Calculated properties

| compound | space group | system | method | remark | result | experiment |
|---|---|---|---|---|---|---|
| monoclinic HfMgLa2O6 | P21/c | - | DFT-r2SCAN | - | electric field gradient Vzz at La -12.6 ×10²¹ V/m²; quadrupole asymmetry parameter for lanthanum 0.15; magnitude of e²qQ/h at the La site 62.6 MHz; highest ν_NQR(La) 13.4 MHz; electric field gradient Vzz at Mg 0.159 ×10²¹ V/m²; quadrupole asymmetry parameter for magnesium 0.85 | - |
| tetragonal tungsten disilicide (001) on a hexagonal molybdenum disulfide (0001) substrate, fit 2 | - | - | r2SCAN+rVV10 | this method failed a lab check: work of separation | work of interfacial separation 0.598 J m⁻² | - |
| glassy Sn27Zn9.5O63.5 | - | - | r2SCAN+rVV10 | a learned potential made the glass | electronic dielectric constant 4.33; ε(0) 15.4 | - |
| hexagonal cobalt(10-10) on a tin selenide (100) (Pnma) substrate | - | - | r2SCAN+rVV10 | this method failed a lab check: work of separation | work of interfacial separation 1.46 J m⁻² | - |
| tetragonal CuPdCoTi | P4mm | - | DFT-r2SCAN | - | distance between the nearest cobalt and copper atoms 2.52 Å; distance between the nearest titanium and cobalt atoms 2.56 Å; distance between the nearest palladium and copper atoms 2.62 Å | - |
| Ni3Ti-type Pd3Ti | - | - | PET-MAD (a learned potential that was trained on r2SCAN), at its own relaxed structure and not DFT's | - | atomic volume 14.8 Å3/atom | Pd3Ti (Pm-3m): volume 13.94 Å³/atom (diffraction) |
| orthorhombic IrTaHf | Pmmn | - | DFT-r2SCAN | - | mean Hf Bader volume 13.7 Å³; mean Ta Bader volume 16.1 Å³; mean Ir Bader volume 24.6 Å³ | - |
| monoclinic HfGeSi2O8 | Pm | - | DFT-PBEsol | - | atomic volume 9.3 Å3/atom | - |
| rhombohedral ScAsO3 | R3m | - | DFT-r2SCAN | - | incompressibility 93 GPa | - |
| monoclinic ordered Mg0.75Zn0.25O | C2/m | +1.5% equibiaxial strain in (100) | PET-OMAD-S (machine-learned potential) | - | strain energy Es 4.882 meV/atom; average in-plane normal stress (+ tensile, − compressive) 5.325 GPa | - |
| rhombohedral Sr6P3N | R-3 | - | DD-r2SCANH with spin-orbit coupling | - | calculated bandgap energy 1.99 eV | - |
| Ni14PtSn | Amm2 | - | DFT-r2SCAN | - | number of electrons in occupied 3d states per Ni atom 8.8; occupied Ni 3d band centre relative to EF -2.20 eV; number of electrons in occupied 5d states per Pt atom 9.0; occupied Pt 5d band centre relative to EF -4.30 eV; number of electrons in occupied 5s states per Sn atom 1.4; occupied Sn 5s band centre relative to EF -9.20 eV | - |
| monoclinic PmPrTl2Se4 | P2/m | - | r2SCAN+rVV10 shifted to the HSE06 gap | 4f levels left out | calculated energy difference ΔE (absorption onset minus band gap) 1.02 eV; direct-transition absorption onset at α = 10 × 10⁴ cm⁻¹ 3.40 eV; α at 589 nm (direct transitions only) 0.0055 per μm; ideal solar cell efficiency for a 0.5 μm thick absorber with direct absorption only 5.7 % | - |
| tetragonal Cu2LaGeP | P4/nmm | - | DFT-r2SCAN | - | occupied Ge 4s band centre relative to EF -8.67 eV; number of electrons in occupied 4p states per Ge atom 2.9; occupied Ge 4p band centre relative to EF -3.46 eV; number of electrons in occupied 3p states per P atom 4.0; occupied P 3p band centre relative to EF -4.04 eV | - |
| CaGaO(BO3) | Ccc2 | electrons | HSE06 + spin-orbit coupling | - | Seebeck coefficient at 300 K and a carrier concentration of 1e+18 cm⁻³ -407 μV/K; Seebeck coefficient at 300 K and a carrier concentration of 1e+19 cm⁻³ -216 μV/K; Seebeck coefficient at 300 K and a carrier concentration of 1e+20 cm⁻³ -70 μV/K | - |
| hexagonal Nd3NaGeS7 | P63 | - | DFT-HSE06 | 4f levels left out | calculated bandgap energy 2.92 eV | - |
| monoclinic RuCoS4 | P21/c | - | DFT-r2SCAN | - | resistivity–mean free path product along the worst axis 66.5 ×10⁻¹⁶ Ω m²; transport spin polarization 100 % | - |
| monoclinic B2S3 (102) surface | P21/c | top layer B2S3, then B2S3, from the bulk band edges | DFT-HSE06 | - | surface electron affinity (EA) 3.97 eV | - |
| hexagonal InV4C2As | P-6m2 | - | DFT-r2SCAN | - | elastic stiffness C11 284 GPa; elastic stiffness C12 61.4 GPa; elastic stiffness C13 112 GPa; elastic stiffness C33 313 GPa; elastic stiffness C44 133 GPa | - |
| monoclinic Na4Li5B3O9 | C2/c | - | DFT-r2SCAN | - | electron band mass 0.61 m0 | - |
| monoclinic TcNa4N3 | Cc | - | r2SCAN + spin-orbit coupling | - | VB spin splitting 4 meV; conduction-band spin splitting Δc 17 meV; k-linear conduction-band spin-splitting coefficient 0.13 eV Å | - |
| trigonal SrGe4O9 (10-10) surface | P321 | top layer GeO (out of GeO2), then O (out of GeO2) and O | DFT-r2SCAN | - | surface relaxation Δz of the outer Ge atoms (relative to the slab center, outward positive) -0.68 Å; surface relaxation Δz of the outer O atoms (relative to the slab center, outward positive) -0.59 Å | - |
| tetragonal Pd3ScLa2Ge4 | P-4m2 | - | DFT-r2SCAN | - | N_5d(EF) of La in states/(eV·La atom) 0.39; N_4f(EF) of La in states/(eV·La atom) 0.074; N_3d(EF) of Sc in states/(eV·Sc atom) 0.56; N_4d(EF) of Pd in states/(eV·Pd atom) 0.24; N_4s(EF) of Ge in states/(eV·Ge atom) 0.040; N_4p(EF) of Ge in states/(eV·Ge atom) 0.34 | - |
| SrLi4P2 | R-3m | - | DFT-r2SCAN | - | minimum optical phonon frequency ω_min at the Γ point (imaginary modes negative) 118.7 cm^-1 | - |
| hexagonal CrSr3N3 (0001) surface | P63/m | nonmagnetic calculation | DFT-r2SCAN | - | surface IP 2.48 eV | - |
| monoclinic YCaSi2Te6 (111) surface | P21 | - | r2SCAN+rVV10 | perhaps lowered by a distortion | surface energy 0.41 J m⁻² | - |
| rhombohedral Al5Nb | R-3c | - | PET-OMAD-S (machine-learned potential) | - | minimum optical phonon frequency ω_min at the Γ point (imaginary modes negative) 154.7 cm^-1 | - |
| rhombohedral In2Ir3Zr2 | R-3m | - | DFT-r2SCAN | - | atomic volume 19.1 Å3/atom | - |
| trigonal Mn2CuRbCl8 | P-3 | - | r2SCAN+U+rVV10 | - | VB effective density of states at 300 K 9.8e+19 cm^-3; energy separation to the next valence band of the same spin 0.01 eV; absolute VBM↑–VBM↓ separation 0.50 eV | - |
| ZnBeS2 | R3m | at 300 K | DFT-r2SCAN | - | frequency at 50% cumulative lattice thermal conductivity 68 cm^-1; frequency at 90% cumulative lattice thermal conductivity 199 cm^-1 | - |
| V3PdAu | Fmm2 | - | DFT-HSE06 | - | density of states N(E) averaged over approximately EF ± 0.4 eV 0.567 states/eV per atom | - |
| monoclinic Bi2S3 | C2/m | - | r2SCAN + spin-orbit coupling | The undoped crystal's own electrons and holes change the coefficient by 10 μV/K or more up to 10¹⁹ per cm³ at 600 K and up to 10²⁰ at 900 K, and the second set's often at heavier doping and lower temperature too. Those values, of which some even have their sign reversed, hang on the gap, and on giving electrons and holes the same relaxation time. r2SCAN usually makes a gap too narrow. HSE06 gives these bands a gap of 0.62 eV | intrinsic carrier concentration at 300 K 5.1e+15 cm^-3; intrinsic carrier concentration at 600 K 8e+17 cm^-3; intrinsic carrier concentration at 900 K 6.3e+18 cm^-3 | - |